According to derived from a Pourbaix diagram (r²SCAN, with tabulated energies of ions and oxides), Co₅Sn₇ in I4mm, No. 107 has a largest driving force per Co atom to decompose in water at pH 14 from −0.2 to 0.2 V of 2.769 eV.